crystal	symmetry	system	method	remark	atomic volume [Å3/atom]	expt.
CsAg2IBrCl	Pmmn, no. 59	superlattice, 2/2 stacking	SevenNet-l3i5 (machine-learned potential)	-	38.8	-
HfVGa	P4/nmm	-	r2SCAN	-	16.9	-
BaSrMgMoO6	F-43m, no. 216	at p = 20 GPa	CHGNet 0.3.0 (machine-learned potential)	-	11.8	-
LaAl3Te6	I422	-	r2SCAN	-	34.0	-
Ag2Cd2In2TeSe5	P1, no. 1	-	r2SCAN	-	29.3	-
Ir5Ni	P4/mmm, no. 123	under biaxial strain of -1% in the (110) plane	HSE12	-	13.2	-
Y2Al3Si2	C2/m, no. 12	under biaxial strain of -2.4% in the (100) plane	MACE-MPA-0 (machine-learned potential)	-	18.4	unstrained Y2Al3Si2 (C2/m): volume = 19.11 Å³/atom (293 K, diffraction)
HfZr2Pt4Ge4	Immm, no. 71	-	PET-OMat-S (machine-learned potential)	-	17.5	-
V6GeSi	Pm-3	-	r2SCAN	-	13.0	-
K2Cu2(SeO3)3	P2_1/c, no. 14	-	r²SCAN+U	-	14.5	-
NbGe2	P6_222, no. 180	-	r2SCAN	-	16.2	-
spessartine (Mn3Al2Si3O12)	-	-	BLYP	-	10.3	volume = 9.77 Å³/atom (103 K, diffraction)
LaCuO3	R-3c, no. 167	-	HSE06	-	11.4	volume = 11.54 Å³/atom (diffraction)
AlTe	P-3m1, no. 164	-	r²SCAN+rVV10	-	31.4	-
CsSrBiBr6	P312, no. 149	under biaxial strain of +0.8% in the (11-20) plane	r2SCAN	-	45.5	-
GdVO4	P4/nbm, no. 125	-	HSE06	-	12.1	GdVO4 (I41/amd): volume = 13.86 Å³/atom (293 K, diffraction)
CdZrF6	Fm-3m	-	r2SCAN	-	18.9	-
LiHTe	Ama2, no. 40	-	PET-OMAD-S (machine-learned potential)	doubtful: it relaxed to a cell whose proportions differ from the given one's by over 8%	22.0	-
CaMnF4	C2/c, no. 15	-	r²SCAN+U	-	13.1	-
HfZr2STe5	Cm, no. 8	under biaxial strain of -0.5% in the (001) plane	r²SCAN+D3(BJ)	-	29.6	-
MgCdIn4O8	F-43m	-	PET-MAD-S 1.6 (machine-learned potential)	-	13.3	-
Ta2Pd4Hg3	C2/m, no. 12	-	PET-OMAD-S (machine-learned potential)	-	16.6	-
VSe	P6_3/mmc, no. 194	ε_[0001] = +1%, uniaxial	r2SCAN	not the ground state	19.4	unstrained VSe (P63/mmc): volume = 16.59 Å³/atom (diffraction)
WAlO4	Cmmm, no. 65	under biaxial strain of +2% in the (001) plane	LDA	-	10.0	unstrained WAlO4 (C2/m): volume = 9.78 Å³/atom (diffraction)